compound	space group	system	theory	remark	result	lab value
orthorhombic BaGe<sub>2</sub>	-	germanium-site vacancy (V<sub>Ge</sub>), Wyckoff 4c, x = 0.42, y = 0.25, z = 0.59	r2SCAN with HSE06 band edges	-	unpaired-spin count for q = +2 0.00; unpaired-spin count for q = +1 1; unpaired-spin count for q = 0 2	-
Pt<sub>4</sub>HgTe<sub>3</sub>	#166	-	r²SCAN	-	mean atomic volume 23.2 Å3/atom	-
AlTi<sub>2</sub>Zr	#38	-	r²SCAN	-	magnetization M 0.00 μ_B/atom	-
V<sub>4</sub>Ta<sub>2</sub>Ge<sub>3</sub>N<sub>3</sub>	#15	-	r²SCAN	-	N(E<sub>F</sub>) 0.51 per eV per atom	-
Co<sub>2</sub>ZrLaSi<sub>2</sub>	#164	-	MACE-MPA-0 (machine-learned potential)	-	mean atomic volume 18.0 Å3/atom	-
double perovskite UMgSr<sub>2</sub>O<sub>6</sub>	-	-	r2SCAN shifted to the HSE06 gap	-	direct absorption edge (α = 1 μm⁻¹) 4.91 eV; calculated absorption threshold measured from the band-gap energy 0.87 eV; direct absorption edge (α = 10 μm⁻¹) 5.01 eV; 589 nm absorption coefficient due to k-conserving transitions 0.00 per μm; η<sub>max</sub> of an ideal 0.5 μm thick solar cell (direct transitions only) 0.0 %	-
CuAl2-type Ta2Ni	I4/mcm	+2% biaxial strain in the (100) plane	mBEEF	-	mean atomic volume 15.3 Å3/atom	unstrained Ta2Ni (I4/mcm): volume = 15.69 Å³/atom (diffraction)
Sr2Au6In	Fm-3m	-	HSE12	-	calculated electronic band gap 0.00 eV	-
Bi3SbO7	P-1	Si on Sb's site, site 1b at 0 0 0.5, in the growth that favours it most	r2SCAN with HSE06 band edges	further charges may be stable	defect formation energy at mid-gap 1.89 eV	-
Sn<sub>5</sub>SrCl<sub>12</sub>	#12	-	r2SCAN+rVV10	-	mean atomic volume 29.4 Å3/atom	-
CTe<sub>2</sub>	#205	-	LDA	-	mean atomic volume 30.6 Å3/atom	-
TlNa<sub>3</sub>Cs<sub>2</sub>O<sub>4</sub>	#14	-	r²SCAN	-	bulk modulus K 40 GPa	-
(10-10) IrSc<sub>6</sub>As<sub>2</sub> surface	#189	6.3 Å thick layer	PBEsol	-	electronic density of states near the Fermi level (within about 0.2 eV) 1.115 states/eV per atom	-
Ta<sub>3</sub>La<sub>2</sub>O<sub>8</sub>S<sub>2</sub>	#58	T/K = 300	r²SCAN	-	force from third-order IFCs as % of that from second-order IFCs at classical thermal displacements 15; 100 × τ<sub>4ph</sub>⁻¹/τ<sub>total</sub>⁻¹ for heat-carrying modes 4; tunnelling contribution as a percentage of thermal conductivity 13	-
BiNiO<sub>5</sub>As	#2	-	r2SCAN+U	-	one-dimensional rms displacement of Bi atoms at 0 K 0.031 Å; one-dimensional rms displacement of Ni atoms at 0 K 0.040 Å; one-dimensional rms displacement of As atoms at 0 K 0.035 Å; one-dimensional rms displacement of O atoms at 0 K 0.058 Å	-
RhZnF<sub>5</sub>	#15	-	r²SCAN	-	highest polar LO phonon frequency 676 cm^-1	-
Pu<sub>3</sub>PO<sub>3</sub>	#148	-	HSE06	-	calculated minimum direct energy gap 0.42 eV	-
NdRbSe<sub>4</sub>	#125	-	r2SCAN+rVV10	4f levels left out	energy above hull (E<sub>hull</sub>) 0.0 meV atom⁻¹; density 5.21 g/cm³	-
Ti4MnAl3	P4/mmm	(310) surface	r²SCAN	-	surface formation energy 2.07 J/m^2	-
SnCrAsO<sub>6</sub>	#102	-	r2SCAN+U	-	electric field gradient V<sub>zz</sub> at Cr 1.07 ×10²¹ V/m²; asymmetry parameter η of the Cr EFG tensor 0.27; magnitude of the Cr quadrupole coupling constant 3.87 MHz; highest nuclear quadrupole resonance frequency of chromium 1.96 MHz; electric field gradient V<sub>zz</sub> at Sn -4.63 ×10²¹ V/m²; asymmetry parameter η of the Sn EFG tensor 0.71	-
C15H13ClN2O2	P-1	-	HSE06	-	calculated minimum direct energy gap 3.51 eV; calculated E<sub>g</sub> (with SOC) 3.46 eV	-
La2NbIr3Ge4	P-4m2	-	r²SCAN	-	number of 5d electrons per iridium atom in filled states 8.0; occupied Ir 5d band center relative to the Fermi level -2.85 eV; number of 4s electrons per germanium atom in filled states 1.3; occupied Ge 4s band center relative to the Fermi level -9.18 eV; number of 4p electrons per germanium atom in filled states 2.8; occupied Ge 4p band center relative to the Fermi level -3.54 eV	-
LaV<sub>2</sub>O<sub>9</sub>I	#57	oxygen-site vacancy (v<sub>O</sub>), Wyckoff 4d, x = 0.48, y = 1.0, z = 0.25	r2SCAN with HSE06 band edges	-	transition level ε(+2/+1) measured from the VBM 1.71 eV; transition level ε(+2/+1) measured down from the CBM 2.24 eV; transition level ε(+1/0) measured from the VBM 1.98 eV; transition level ε(+1/0) measured down from the CBM 1.98 eV; transition level ε(0/-1) measured from the VBM 3.23 eV; transition level ε(0/-1) measured down from the CBM 0.72 eV	-
Sr<sub>2</sub>Te<sub>3</sub>O<sub>8</sub>	#15	-	r²SCAN	-	bulk/shear modulus ratio 2.07; longitudinal elastic wave velocity (v<sub>l</sub>) 2.81 km/s; transverse speed of sound 1.52 km/s; average sound speed v<sub>avg</sub> 1.70 km/s; Debye temperature T<sub>D</sub> 181 K; minimum lattice contribution to the thermal conductivity 0.42 W/mK	-